We ran HSE06 on TiVSi (space group P4/nmm) (uniaxial strain ∥ [100]: +2%, transverse dimensions constant) and found that its minimum optical phonon frequency ω_min at the Γ point (imaginary modes negative) is 164.4 cm^-1. When Rb3LiV2F9 (space group C2/m) is calculated with HSE06, the max abs(m) in V atomic spheres is 1.88 Bohr magnetons. We ran r²SCAN on V2ZnC (space group P63/mmc) and found that its stiffness coefficient c11 is 332 GPa, its stiffness coefficient c12 is 115 GPa, its stiffness coefficient c13 is 101 GPa, its stiffness coefficient c33 is 288 GPa and its stiffness coefficient c44 is 115 GPa. We ran r2SCAN+rVV10 on C12H12BBrCdN8 (space group P4/n) and found that its convex hull distance ΔE_hull is 166 meV per atom, its E_coh per atom is 4.95 eV/atom and its calculated density is 2.12 g/cm3. When the Al self-interstitial in CaAl2O4-II (under the most favorable growth conditions for the defect) is calculated with r2SCAN with HSE06 band edges (remark: further charges may be stable), the E_form (EF at midgap) is -1.02 eV. When Ba2CdZnSb2F2 (space group P-4m2) is calculated with r2SCAN+rVV10, the energy separation between the two highest valence bands is 0.00 eV. We ran r²SCAN on BiScO3 (space group R3c) and found that its static relative permittivity is 35. When NaEuTl2 (space group Fm-3m) is calculated with r²SCAN, the ε2^inter(3 eV) is 6.6 and the ε2^inter(5 eV) is 2.7. We ran HSE12s on Mg2Ge3O8 (space group C2/m) (remark: doubtful) and found that its hole effective mass mh* harmonically averaged over directions is 2.325 m0. When Ge2MoO6 (space group C2/c) is calculated with r2SCAN+U, the stiffness coefficient c44 is 31.4 GPa, the stiffness coefficient c55 is 41.4 GPa, the stiffness coefficient c66 is 80.1 GPa, the stiffness coefficient c15 is 1.4 GPa, the stiffness coefficient c25 is 0.9 GPa and the stiffness coefficient c35 is 9.6 GPa. When FrAgCu2Cl4 (space group I222) is calculated with r2SCAN + SOC, the valence-band spin splitting is 1 meV and the spin-orbit-induced spin splitting in the conduction band is 0.00 meV. When a Mg-site vacancy in Mg2HgTe3 (space group Cc) (4a (0.0, 0.25, 0.5)) is calculated with r2SCAN+rVV10 with HSE06 band edges (remark: further charges may be stable), the E_ZPL (electron capture, initial charge -1) is 1.15 eV, the lattice relaxation energy for electron capture by the -1 charge state is 0.37 eV, the mean phonon energy ħω for electron capture at q = -1 is 18 meV, the lower bound on the Huang–Rhys factor S for electron capture in charge state -1 is 20.6, the classical electron capture barrier ΔEb (initial charge -1) is 0.41 eV and the emission peak energy for radiative electron capture in charge state -1 is 0.78 eV. When Mg4FePt5Pd4 (space group Cm) (middle pair) is calculated with HSE06 (remark: doubtful: it includes the strain energy of another functional's geometry), the pair interaction energy (negative = attractive) is 1.031 eV. We ran DD-RSH-CAM on SbO2 (space group C2/c) (same cell size and shape as BiO2) and found that its calculated band gap Eg is 3.5 eV. When unstrained SbO2 (Pna21) is measured, the band gap is 3.26 eV (powder, UV-vis absorption at room temperature). We ran r²SCAN on CsRbGa2As2O7 (space group Imm2) and found that its Vzz at the As nucleus is -24.3 ×10²¹ V/m², its EFG asymmetry parameter η at the As site is 0.06, its absolute value of the nuclear quadrupole coupling constant of arsenic is 183 MHz and its highest nuclear quadrupole resonance frequency of arsenic is 91.4 MHz. We ran HSE06 on a randomly mixed alloy of Zn0.756Sn0.244S (space group F-43m) (remark: The cell didn't keep the structure that is given, since its atoms moved up to 1.7 Å from their sites, so its values are those of a distorted form) and found that its calculated band gap Eg is 1.6 eV.